Computed values

compound & space group & case & experimental value & functional & remark & result \\
\hline
MoW₄TaAs₆ & P3m1 & -0.8% axial strain in the [0001] direction & - & r²SCAN & - & a-axis length 3.069 Å; c-axis lattice parameter 26.09 Å; theoretical density 11.41 g/cm3; mean nearest-neighbour (NN) spacing 2.513 Å; shortest center-to-vertex distance in the W coordination polyhedron 2.506 Å; distance from W to its farthest first-shell neighbor 2.537 Å \\
CdPb₂NSb & P4/mmm & - & - & PBEsol+SOC & - & electronic DOS in a window of about ±0.2 eV centered on the Fermi energy 0.331 states/eV per atom \\
samarium oxide & C2/m & - & bulk modulus = 153 GPa (powder, pressure-volume equation of state) & r²SCAN & 4f levels left out & ∂Eg/∂p 20.5 meV/GPa; theoretical hydrostatic deformation potential of the gap (dE_g/dlnV) -2.83 eV; theoretical V(∂Eg^dir/∂V) -2.36 eV; bulk modulus 138 GPa \\
Al₄Ni₁₅Ti & P4/mmm & - & - & r2SCAN with spin–orbit coupling & - & magnetization due to electron spin 0.19 T \\
ZnSr₂O₃ & Pnma & +2% biaxial (100) strain at constant perpendicular cell length & - & MACE-MPA-0 (machine-learned potential) & - & energy difference ΔE with respect to the unstrained lattice 6.225 meV per atom; direction-averaged in-plane stress σip (positive for tension) 3.071 GPa \\
Ag₂PtZr & Cmcm & - & - & MACE-MPA-0 (machine-learned potential) & - & G_VRH 37.69 GPa; E_Hill 102.1 GPa; νH 0.354; polycrystalline longitudinal sound velocity 3.819 km/s; vt (polycrystal) 1.813 km/s; Debye temperature from elastic wave velocities 231.0 K \\
Hg₂CdS₂Se & R3m & under biaxial strain of -1.5% in the (0001) plane & - & HSE12s & - & theoretical Eg^dir 0.728 eV \\
HfTeH₂ & R3̄m & - & - & r2SCAN+D3(BJ) & - & cell volume per atom 14.5 Å3/atom \\